Computed values

Calculations on orthorhombic RbAg2F3 (rubidium silver fluoride) in Pmmn, No. 59 with HSE06 yield a theoretical direct band gap of 3.23 eV and a theoretical band gap with SOC of 2.03 eV.
Calculations on orthorhombic TiNa2SiS5 in Cmc21, No. 36 with HSE06 yield a theoretical direct band gap of 2.17 eV and a theoretical band gap with SOC of 2.16 eV.
With B3LYP, we obtain for Ba5Ta4O15 in P-3m1 a theoretical direct band gap of 4.99 eV.
Calculations on monoclinic ScAgSeS in Cm, No. 8 with HSE06 yield a theoretical direct band gap of 2.48 eV and a theoretical band gap with SOC of 1.61 eV.
With HSE06, we obtain for trigonal Ce2Cs2Se3S in P3m1, No. 156 a theoretical direct band gap of 2.96 eV.
Calculations on monoclinic LiAg3Np2S6 (lithium silver neptunium sulfide) in C2/m, No. 12 with r2SCAN yield a theoretical direct band gap of 0.73 eV.
With HSE06, we obtain for monoclinic Na2ZnNiO4 (sodium zinc nickel oxide) in P2/c, No. 13 a theoretical direct band gap of 2.65 eV.
With r2SCAN, we obtain for monoclinic NaCrSnS4 (sodium chromium tin sulfide) in Pm, No. 6 a theoretical direct band gap of 1.65 eV and a theoretical band gap with SOC of 1.35 eV.
With HSE06, we obtain for rhombohedral YInO3 (yttrium indium oxide) in R-3, No. 148 a theoretical direct band gap of 4.91 eV and a theoretical band gap with SOC of 4.61 eV. As measured, YInO3 (P63cm) has a band gap of 3.8 eV (powder, diffuse reflectance edge).
With HSE06, we obtain for monoclinic Tl3Ho2ScSe6 (thallium holmium scandium selenide) in C2/m, No. 12 (remark: 4f levels left out) a theoretical direct band gap of 1.96 eV, a theoretical band gap with SOC of 1.39 eV and a theoretical lowest direct bandgap including spin-orbit interaction of 1.79 eV.
With r²SCANh, we obtain for rhombohedral ZnMg4Ge4Te9 in R3m, No. 160 a theoretical direct band gap of 2.30 eV, a theoretical band gap with SOC of 1.87 eV, a mass per unit volume of 4.81 g/cm^3 and an energy above the convex hull of competing phases of 87 meV/atom.
With HSE06, we obtain for cubic SnZrSrBaO6 in F-43m, No. 216 a theoretical direct band gap of 6.01 eV and a theoretical band gap with SOC of 6.00 eV.
Calculations on Cu2CdSiTeSe3 in Cm with HSE06 yield a theoretical direct band gap of 1.42 eV and a theoretical band gap with SOC of 1.29 eV.
With HSE06, we obtain for monoclinic CaNa4Ge2Se6 in C2, No. 5 a theoretical direct band gap of 2.82 eV and a theoretical band gap with SOC of 2.79 eV.
Calculations on PbGaO(BO3) in Pnma with HSE06 yield a theoretical direct band gap of 4.44 eV, a theoretical band gap with SOC of 4.16 eV and a theoretical lowest direct bandgap including spin-orbit interaction of 4.23 eV.
With HSE06, we obtain for tetragonal Rb3S2F in P4/mmm, No. 123 a theoretical direct band gap of 2.37 eV and a theoretical band gap with SOC of 2.35 eV.
Calculations on orthorhombic Cs2RbMgF5 (cesium rubidium magnesium fluoride) in Immm, No. 71 with r2SCAN yield a theoretical direct band gap of 6.48 eV.
With HSE06, we obtain for orthorhombic CuSiO3 in Pmma, No. 51 a theoretical direct band gap of 4.32 eV. As measured, CuSiO3 (dehydrated dioptase, R-3) has a band gap of 3.52 eV (powder, 300 K, UV-VIS reflectance).
Calculations on Y3Ag3SnSe8 in R-3m with HSE06 yield a theoretical direct band gap of 0.78 eV, a theoretical band gap with SOC of 0.37 eV and a theoretical lowest direct bandgap including spin-orbit interaction of 0.67 eV.
Calculations on CsTlHgS2 in P2/c with HSE06 yield a theoretical direct band gap of 2.00 eV, a theoretical band gap with SOC of 1.94 eV and a theoretical lowest direct bandgap including spin-orbit interaction of 1.94 eV.
With HSE06, we obtain for orthorhombic CuYSrTe2Se in Cmcm, No. 63 a theoretical direct band gap of 1.69 eV, a theoretical band gap with SOC of 1.10 eV and a theoretical lowest direct bandgap including spin-orbit interaction of 1.57 eV.
Calculations on cubic LuRhF6 (lutetium rhodium fluoride) in Fm-3m, No. 225 with HSE06 yield a theoretical direct band gap of 4.41 eV and a theoretical band gap with SOC of 4.32 eV.
Calculations on monoclinic InZnBrCl2 in P21/m, No. 11 with HSE06 yield a theoretical direct band gap of 3.82 eV and a theoretical band gap with SOC of 3.77 eV.
With HSE06, we obtain for trigonal KMgInBr6 (potassium magnesium indium bromide) in P-31c, No. 163 a theoretical direct band gap of 4.11 eV, a theoretical band gap with SOC of 3.94 eV and a theoretical lowest direct bandgap including spin-orbit interaction of 3.94 eV.
Calculations on monoclinic Cs2GeSe3 in C2/m, No. 12 with HSE06 yield a theoretical direct band gap of 2.79 eV and a theoretical band gap with SOC of 2.66 eV.
With HSE06, we obtain for monoclinic Hg2Li3SbO6 in C2/m, No. 12 a theoretical direct band gap of 2.26 eV, a theoretical band gap with SOC of 1.91 eV and a theoretical lowest direct bandgap including spin-orbit interaction of 2.23 eV.
With HSE06, we obtain for tetragonal EuHCl in P4/nmm, No. 129 a theoretical direct band gap of 2.34 eV.
Calculations on orthorhombic AuInSnS3 (gold indium tin sulfide) in Cmcm, No. 63 with HSE06 yield a theoretical direct band gap of 1.41 eV, a theoretical band gap with SOC of 1.27 eV and a theoretical lowest direct bandgap including spin-orbit interaction of 1.37 eV.
With HSE06, we obtain for triclinic RhSO4F in P-1, No. 2 a theoretical direct band gap of 3.30 eV and a theoretical band gap with SOC of 3.22 eV.
With r²SCAN+rVV10, we obtain for FrK3Se2 in Pmc21 a theoretical direct band gap of 2.37 eV, a theoretical band gap with SOC of 2.29 eV and a theoretical lowest direct bandgap including spin-orbit interaction of 2.29 eV.
Calculations on orthorhombic TlIn2NpO8 (thallium indium neptunium oxide) in Cmmm, No. 65 with HSE06 yield a theoretical direct band gap of 2.69 eV, a theoretical band gap with SOC of 2.12 eV and a theoretical lowest direct bandgap including spin-orbit interaction of 2.14 eV.
With HSE06, we obtain for C7H10N2O2 in P-1 a theoretical direct band gap of 4.52 eV and a theoretical band gap with SOC of 4.48 eV.